Calculated properties

Compound  Symmetry  Method  Remark  Energy of formation [eV/atom]  experimental value
VPtSSe3  P3m1  r2SCAN meta-GGA  doubtful: it includes the strain energy of another functional's geometry  -0.65  -
K2PbAs2O7  R32  r2SCAN meta-GGA  -  -1.58  -
Fe3Au5CoNi  Pm  TM  doubtful: it includes the strain energy of another functional's geometry  0.17  -
quadruple perovskite BiMn7O12  Cm  r2SCAN+U  -  -1.92  -
ScCoRh2Ga4  R-3m  r2SCAN meta-GGA  -  -0.56  -
ZnGeBr6  C2/c  r2SCAN meta-GGA  -  -0.81  -
Zn2SnSiAs4  I-4  r2SCAN meta-GGA  -  -0.26  -
Zr2GeSbTe2  P-4m2  HSE06+D3(BJ)  doubtful: it includes the strain energy of another functional's geometry  -0.96  -
MgHfSb  I4/mmm  r2SCAN meta-GGA  -  -0.48  -
GaSeS  Pmna  PET-OMat-S (machine-learned potential)  -  -0.47  -
CaCrP2O7  P-1  r2SCAN+U  -  -2.72  -
Y2PdGeSi  C2/m  r2SCAN meta-GGA  -  -1.02  -
Sr2IrPt3Ga4  P-4m2  r2SCAN meta-GGA  -  -0.88  -
L12 TiNi3  Pm-3m  HSE06 hybrid DFT  -  -0.41  TiNi3 (P63/mmc): formation enthalpy -169 kJ/mol (by direct synthesis calorimetry)
C16H12HgN6O4  P-1  r2SCAN+rVV10  -  -0.01  -
Y3Sn  Pm-3m  DFT (PBEsol)  -  -0.47  -
CoRhIr6  P4/mmm  r2SCAN meta-GGA  -  0.01  -
Ba2Sr2Ca  Immm  r2SCAN meta-GGA  -  0.03  -
FrRbTe  Pnma  r2SCAN+rVV10  -  -1.22  -
Ba2YNbO6  C2/m  r2SCAN meta-GGA  -  -3.40  -
LaRhPdIn2  P4/nmm  r2SCAN meta-GGA  -  -0.71  -
BaSrYVO6  I-4  HSE06 hybrid DFT  -  -3.04  -
TlSe-type InGaSe2  I4/mcm  r2SCAN+rVV10  -  -0.63  -
Sr2B2SiO7  P-421m  DFT (PBEsol)  -  -2.90  -
HfLu2Au  P4/mmm  HSE06 hybrid DFT  -  -0.34  -
Sc3TaN4  Pm-3m  r2SCAN meta-GGA  -  -1.98  -
PdGeTeS2  C2/m  r2SCAN+rVV10  -  -0.33  -
TiTaPt2AlCu3  Pmm2  HSE06 hybrid DFT  doubtful: it includes the strain energy of another functional's geometry  -0.40  -
gamma′-Fe4N  -  rev-vdW-DF2  -  -0.08  formation enthalpy -10.5 kJ/mol (298 K)
HfSn2O6  P-31m  RPA@r2SCAN  -  -2.45  -
LiNbO3-type TiNiO3  -  HSE06 hybrid DFT  not the ground state; doubtful: it includes the strain energy of another functional's geometry  -2.56  TiNiO3 (R-3): formation enthalpy -1202.4 kJ/mol (298 K)
TiWAlC  P-6m2  PET-MAD-S 1.6 (machine-learned potential)  -  -0.51  -